DFT results

Compound & Symmetry & System & observed & Functional & Remark & Result \\
\hline
Cu$_4$La$_4$Cs$_2$S$_9$ & No. 12 & - & - & r2SCAN+SOC & - & r2SCAN gap with the coupling 0.75 eV \\
C3Hf2N11Si8YYb & #1 & - & - & DFT (r2SCAN) & - & density 5.87 g/cm³; energy above competing phases 39 meV/atom; cohesive energy 6.32 eV/atom \\
InMg$_6$Ba$_2$ & No. 164 & - & - & DFT-PBEsol & - & lowest optical phonon at the zone centre (negative if imaginary) 56.42 cm⁻¹; reflectance at 589 nm 69.27 %; refractive index at 589 nm 1.735; extinction coefficient at 589 nm 3.886; refractive index at 193 nm 0.309; extinction coefficient at 193 nm 1.323 \\
Hg$_2$CdMgSeTe$_3$ & No. 8 & - & - & DFT (r2SCAN) & - & mean electron effective mass 0.06 electron masses \\
monoclinic hafnium(IV) oxide & No. 14 & Lu–Cu complex (Lu$_{\mathrm{Hf}}$–Cu$_{\mathrm{i}}$) & - & DFT (r2SCAN) & - & transition level above valence band (+2/+1) 0.56 eV; transition level above valence band (+1/0) 1.94 eV; transition level above valence band (0/-2) 4.19 eV \\
C$_6$H$_6$AgNO$_4$ & No. 14 & - & - & r2SCAN+rVV10 & - & electrons per atom (filled shells, Ag 4d) 9.8; band centre from the valence band top (filled shells, Ag 4d) -2.22 eV; electrons per atom (filled shells, C 2p) 2.4; band centre from the valence band top (filled shells, C 2p) -5.50 eV; electrons per atom (filled shells, O 2p) 4.7; band centre from the valence band top (filled shells, O 2p) -3.90 eV \\
Al$_2$Cu$_2$Te$_3$S & No. 5 & Te-on-S antisite defect, in the growth that favours it most & - & r2SCAN+rVV10 with HSE06 band edges & - & formation energy with Fermi level in mid gap -0.05 eV \\
strontianite (SrCO3) & Pnma & - & - & r2SCAN, quasi-harmonic to first order & - & mean linear thermal expansion at 300 K by r2SCAN 18.7 10⁻⁶/K; mean Grüneisen parameter at 300 K by r2SCAN 1.61; thermal pressure coefficient at 300 K by r2SCAN 3.36 MPa/K; thermal expansion along a at 300 K by r2SCAN 36.7 10⁻⁶/K; thermal expansion along b at 300 K by r2SCAN 10.1 10⁻⁶/K; thermal expansion along c at 300 K by r2SCAN 9.4 10⁻⁶/K \\
GaNaSi$_2$O$_6$ clinopyroxene & - & - & - & DFT (r2SCAN) & - & electron Frohlich coupling 1.93; electron polaron binding 155 meV; electron polaron mass 0.62 m_e; hole Frohlich coupling 5.68; mean longitudinal polar phonon 78 meV \\
Li$_2$C$_6$H$_4$O$_8$S$_2$·2H$_2$O & No. 2 & - & - & r2SCAN+rVV10 & - & energy above hull 126 meV/atom; cohesive energy 4.67 eV/atom; density 1.97 g/cm³ \\
LaTiN2 & P4/nmm & - & - & DFT (r2SCAN) & - & interband ε2 (0.5 eV) 2.5; interband ε2 (0.75 eV) 8.9; interband ε2 (1 eV) 28; interband ε2 (1.25 eV) 19; interband ε2 (1.5 eV) 14; interband ε2 (2 eV) 3.8 \\
Zn$_3$Rh$_2$Ca$_4$ & No. 12 & - & - & DFT (r2SCAN) & - & bulk modulus 45 GPa \\
Cr$_2$ScRbO$_8$ & No. 12 & valence-band holes & - & HSE06+SOC & - & Seebeck coefficient at 300 K (doping 1e+18 per cm³) 678 μV/K; Seebeck coefficient at 300 K (doping 1e+19 per cm³) 480 μV/K; Seebeck coefficient at 300 K (doping 1e+20 per cm³) 283 μV/K; Seebeck coefficient at 300 K (doping 1e+21 per cm³) 102 μV/K \\
Pd$_3$Ru$_3$Nb$_2$ & No. 47 & - & - & DFT (r2SCAN) & - & electrons per atom (filled shells, Nb 4d) 4.0; band centre from the Fermi level (filled shells, Nb 4d) -3.05 eV; electrons per atom (filled shells, Ru 4d) 7.3; band centre from the Fermi level (filled shells, Ru 4d) -2.54 eV; electrons per atom (filled shells, Pd 4d) 9.1; band centre from the Fermi level (filled shells, Pd 4d) -3.83 eV \\
O3-ScNaO$_2$ & - & temperature: 300, grain: 20, mass of: Na, mass: 6.9 & - & Boltzmann equation in r2SCAN, with Na's mass set to 6.9 & - & mean lattice thermal conductivity in grains of 20 nm at 300 K by the Boltzmann equation in r2SCAN, with one element's mass changed 8.90 W/(m K) \\
ordered ZnSe$_{0.5}$S$_{0.5}$ & No. 115 & 1 + 1 superlattice & - & DFT-PBEsol & - & volume 20.7 Å³ per atom \\
θ-aluminum(III) oxide & - & - & - & r2SCAN+rVV10 & - & lattice thermal conductivity in its best direction at 300 K by the Boltzmann equation in r2SCAN 53.54 W/(m K) \\
VCuRb$_2$Cl$_6$ & No. 164 & - & - & r2SCAN+U+rVV10 & - & effective density of valence states at 300 K 1.1e+21 per cm³; distance to the next valence band of its spin 0.00 eV; distance to the valence top of the other spin 0.11 eV \\
MoCaLiO$_4$Cl & No. 11 & - & - & DFT (r2SCAN) & - & electrons per atom (filled shells, Mo 4d) 3.4; band centre from the valence band top (filled shells, Mo 4d) -3.37 eV; electrons per atom (filled shells, O 2p) 4.9; band centre from the valence band top (filled shells, O 2p) -1.66 eV; electrons per atom (filled shells, Cl 3p) 5.8; band centre from the valence band top (filled shells, Cl 3p) -1.04 eV \\
WSrBS$_5$ & No. 67 & - & - & DFT (r2SCAN) & - & volume 22.7 Å³ per atom \\
FeTi$_2$ & No. 63 & - & - & DFT (r2SCAN) & - & field gradient Vzz (Fe) -0.97 ×10²¹ V/m²; field gradient's asymmetry (Fe) 0.69 \\
Zn$_4$KP$_3$ & No. 166 & - & volume 20.19 Å³/atom (200 K, diffraction) & LAK & - & volume 20.6 Å³ per atom \\
YVO4 & I41/amd & - & - & DFT (r2SCAN) & - & mean electron effective mass 1.19 electron masses \\
Sr2VO3(PO4) & Cm & - & - & DFT (r2SCAN) & - & static dielectric constant 7.7 \\
non-crystalline Te-Si-As (33 at.% Si and 9 at.% As, balance Te) & - & - & - & r2SCAN+rVV10 & a learned potential made the glass; this method failed its lab check; its conductivities tend to be low & Allen-Feldman thermal conductivity (100 K) 0.108 W/(m K); Allen-Feldman thermal conductivity (150 K) 0.115 W/(m K); Allen-Feldman thermal conductivity (200 K) 0.118 W/(m K); Allen-Feldman thermal conductivity (250 K) 0.120 W/(m K); Allen-Feldman thermal conductivity (400 K) 0.123 W/(m K); Allen-Feldman thermal conductivity (500 K) 0.123 W/(m K) \\
C$_9$H$_{21}$AuBr$_5$P & No. 9 & - & - & hybrid DFT (HSE06) & - & calculated least direct gap 2.74 eV; calculated band gap with spin-orbit coupling 2.67 eV; calculated least direct gap with spin-orbit coupling 2.69 eV \\
antimony selenide bromide & No. 62 & - & - & r2SCAN+SOC & - & valence spin splitting 0.00 meV; valence spin splitting coefficient α 0.00 eV Å; conduction spin splitting 0.00 meV; conduction spin splitting coefficient α 0.00 eV Å \\
Fe$_2$TlNaI$_8$ & No. 12 & - & - & r2SCAN+U+rVV10 & - & formation energy -0.50 eV per atom \\
Ba2MgIn4Al3 & P-4m2 & - & - & DFT (r2SCAN) & - & elastic constant (C11) 76.1 GPa; elastic constant (C12) 28.2 GPa; elastic constant (C13) 27.8 GPa; elastic constant (C33) 87.7 GPa; elastic constant (C44) 36.8 GPa; elastic constant (C66) 30.6 GPa \\
ZrNb3Fe6Ga2 & P3m1 & - & - & DFT (r2SCAN) & - & formation energy -0.22 eV per atom \\
ZnPdNiSr & No. 160 & - & - & DFT (r2SCAN) & metallic, and in good metals electrons carry most of the heat & bulk over shear modulus 2.14; longitudinal sound speed 3.93 km/s; transverse sound speed 2.11 km/s; mean sound speed 2.35 km/s; Debye temperature 255 K; minimum lattice thermal conductivity 0.60 W/(m K) \\
cubic scandium sesquioxide & No. 206 & - & - & DFT (r2SCAN) & - & mean phonon frequency (Sc) 291 cm-1; mean phonon frequency (O) 437 cm-1 \\